Computed values

Mo5Sb4 (molybdenum antimonide) (space group I4/m)
functional: DFT (r2SCAN)
remark: metallic, and in good metals electrons carry most of the heat
ratio of bulk to shear moduli (K/G): 1.97
P-wave velocity VP: 4.72 km s⁻¹
speed of sound (transverse waves): 2.60 km s⁻¹
average speed of sound: 2.90 km s⁻¹
Debye temperature θD: 319 K
minimum lattice thermal conductivity: 0.75 W/(m K)

Hf2Cu intermetallic (space group C2/m)
functional: DFT (r2SCAN)
atomic volume: 18.8 Å3/atom
observed: Hf2Cu (I4/mmm): volume 18.64 Å³/atom (diffraction)

Y2AlSi (yttrium aluminum silicide) (space group Amm2)
functional: DFT (PBEsol)
incompressibility: 81 GPa

FeMoSbO6 (space group P42nm)
functional: r2SCAN+U
absolute local spin moment on Fe including SOC: 3.39 Bohr magnetons
absolute local spin moment on Mo including SOC: 0.57 Bohr magnetons

N4 P2 Sn1 (space group Cmm2)
functional: hybrid DFT (HSE06)
computed fundamental gap including spin–orbit effects: 3.80 eV

Gd4TiO4Se4 (space group C2/m)
functional: DFT (r2SCAN)
E_above_hull: 0.0 meV atom⁻¹
cohesive energy per atom: 6.14 eV atom⁻¹
mass density: 6.85 g cm⁻³

C8H8Br4 (space group P2_1/c)
functional: PET-MAD-S 1.6+D3(BJ) (machine-learned potential)
atomic volume: 13.0 Å3/atom
observed: volume 13.40 Å³/atom (173 K, diffraction)

alunite (KAl3(SO4)2(OH)6)
functional: hybrid DFT (HSE06)
formation energy: -1.92 eV atom⁻¹
observed: formation enthalpy -5169.7 kJ/mol (298.15 K)

film of P-3m1 Ta2C (0001) on Immm K2PtS2 (011)
functional: r2SCAN+rVV10 with HSE06 band edges
remark: this method failed a lab check: a barrier's change between two metals on one substrate
electron barrier height: 0.34 eV
hole barrier height: 2.07 eV

La3AuS6 (lanthanum gold sulfide) (space group P-1)
functional: r2SCAN+rVV10
elastic stiffness C45: 1.2 GPa
elastic stiffness C46: -5.7 GPa
elastic stiffness C56: -1.3 GPa

Cs2PdTe2 (cesium palladium telluride) (space group Immm)
functional: PET-OMAD-S (machine-learned potential)
atomic volume: 37.1 Å3/atom

Ga1 N1 O1 Zn1 (space group Pca2_1), mobile electrons
functional: r2SCAN+SOC
S at carrier concentration 1e+18 cm⁻³ and T = 600 K: -374 μV K⁻¹
S at carrier concentration 1e+19 cm⁻³ and T = 600 K: -187 μV K⁻¹
S at carrier concentration 1e+20 cm⁻³ and T = 600 K: -60 μV K⁻¹

LuZnSn2 intermetallic (space group P4/nmm)
functional: PBEsol+SOC
plasma frequency: 5.2 eV
square root of the mean-square Fermi velocity: 0.74 ×10⁶ m/s
N(EF) for both spins: 0.41 per eV per atom
Eliashberg coupling constant λ: 0.57
electron-phonon coupling parameter for transport: 0.57
phonon energy at 50% of the integrated transport EPC strength λtr: 9.6 meV

Al5P3Sb2 (space group R3m), -3% biaxial strain in the (10-10) plane
functional: DFT (r2SCAN)
a-axis lattice constant: 4.098 Å
c: 48.54 Å
mass density: 3.415 g cm⁻³
mean nearest-neighbor separation: 2.405 Å
shortest P–neighbor distance in the first coordination shell: 2.330 Å
longest P–X distance (X = first-shell neighbor): 2.454 Å

LaNb6Sn6 intermetallic (space group Immm)
functional: DFT (r2SCAN)
L*: 75
CIELAB a*: 2
color parameter b*: 3
C* (CIELAB color): 3

ordered Hg0.25Cd0.25Zn0.5S (space group I-42m)
functional: r2SCAN+rVV10
computed Eg: 1.39 eV